Values from experiment

Experiment gives Rb3SiF7 (P4/mbm, 22 atoms per cell, diffraction) a unit cell volume of 368.9 Å³.

Experiment gives BaLa2In2O7 (P42/mnm, Z = 4, diffraction) a unit cell volume of 728.6 Å³.

Experiments find that SmAsS (Pnma, 12 atoms per cell, high-resolution synchrotron powder X-ray diffraction) has a unit cell volume of 259 Å³.

Experiments find that Ca2Fe22O33 (R32, hexagonal axes, 171 atoms per cell, diffraction) has a unit cell volume of 1958 Å³.

Experiment gives CuAs2O4 (P42/mbc, Z = 4, diffraction) a unit cell volume of 410.3 Å³.

Experiment gives H7C3N4Cl (C2/c, Z = 4, 233 K, diffraction) a unit cell volume of 587.7 Å³.

Experiment gives ZrW2 (C15, Fd-3m, Z = 8) a unit cell volume of 441.2 Å³.

Experiments find that H4C6BrNO (P21/c, 52 atoms per cell, 290 K, diffraction) has a unit cell volume of 651.3 Å³.

Experiments find that Ce2BiO2 (I4/mmm, Z = 2, diffraction) has a unit cell volume of 223.5 Å³.

Experiments find that CaCO3 (P6522, 90 atoms per cell, diffraction) has a unit cell volume of 1165 Å³.

Experiments find that NbGa3 (I4/mmm, Z = 2, 293 K, X-ray diffraction) has a unit cell volume of 125.2 Å³.

Experiments find that AuCd (CsCl type (B2), Pm-3m, Z = 1, 670 K) has a unit cell volume of 37.6 Å³.

Experiments find that C6H9ON3S (P21/c, 80 atoms per cell, 173 K, diffraction) has a unit cell volume of 801.2 Å³.

Experiments find that HfO2 (CaF2 type (C1), Fm-3m, 12 atoms per cell) has a unit cell volume of 132.7 Å³.

Experiment gives FeCr2O4 (spinel, Fd-3m, Z = 8) a unit cell volume of 591.2 Å³.

Experiments find that TiSb (P63/mmc, 4 atoms per cell, diffraction) has a unit cell volume of 91.62 Å³.

Experiments find that VO(H2PO4)2 (P4/ncc, Z = 4) has a unit cell volume of 638.4 Å³.

Experiments find that Ga2HgS4 (I-4, 14 atoms per cell, diffraction) has a unit cell volume of 310.9 Å³.

Experiments find that KRu4O8 (I4/m, 26 atoms per cell, diffraction) has a unit cell volume of 305.5 Å³.

Experiments find that LaOCl (PbFCl type, P4/nmm, Z = 2) has a unit cell volume of 116 Å³.

Experiments find that K3Nb3Ge2O13 (P-62m, 42 atoms per cell, diffraction) has a unit cell volume of 593.9 Å³.

Experiments find that Y3Fe5O12 (garnet, Ia-3d, 160 atoms per cell, undoped) has a unit cell volume of 1897 Å³.

Experiment gives Mg3N2 (D5_3 (bixbyite type), Ia-3, 80 atoms per cell) a unit cell volume of 982.1 Å³.

Experiments find that Sb16Te3 (R-3m, hexagonal axes, 57 atoms per cell, powder, 90 K, diffraction) has a unit cell volume of 1726 Å³.

Experiment gives Co2P3H17C4N2O9 (P-1, 74 atoms per cell, 293 K, diffraction) a unit cell volume of 742.9 Å³.

Experiments find that LiIrF6 (R-3, hexagonal axes, Z = 3, 299 K, synchrotron powder XRD) has a unit cell volume of 302.3 Å³.

Experiment gives TePt (P63/mmc, Z = 2, diffraction) a unit cell volume of 79.71 Å³.

Experiments find that BaAg2Te2 (Pnma, Z = 4) has a unit cell volume of 592.8 Å³.

Experiment gives NaEuO2 (tetragonal α-LiFeO2 structure, I41/amd, Z = 4) a unit cell volume of 230.7 Å³.

Experiment gives NdS (Fm-3m, Z = 4) a unit cell volume of 184.2 Å³.

Experiment gives ZrO2 (cubic fluorite, Fm-3m, 12 atoms per cell, 2683 K, in neutral atmosphere) a unit cell volume of 146.3 Å³.

Experiments find that InNMn3 (cubic, Pm-3m, 5 atoms per cell, 298 K) has a unit cell volume of 65.01 Å³.